Simulation summary

PBEsol run on HgMg3Se4 in P-43m finished: ⟨ε_∞⟩ = 6.112, direction-averaged n(0) = 2.472, signed birefringence (n_ε − n_ω) = 0.000
r2SCAN run on Al8SiO14 in Pmc2_1 finished: electric field gradient V_zz at Si = -2.62 ×10²¹ V/m², Si quadrupolar asymmetry parameter η_Q = 0.64
r2SCAN run on Mn2Pt6B in Fm-3m finished: plasma frequency ω_p = 3.89 eV, r.m.s. Fermi speed = 4.72 ×10⁵ m/s, product of resistivity and mean free path = 17.4 ×10⁻¹⁶ Ω m², degree of transport spin polarisation = 45 %
HSE06 run on Ti3Ga in Pm-3n finished: mean atomic volume = 16 Å^3/atom; vs experiment: Ti3Ga (P63/mmc): volume 16.54 Å³/atom (diffraction)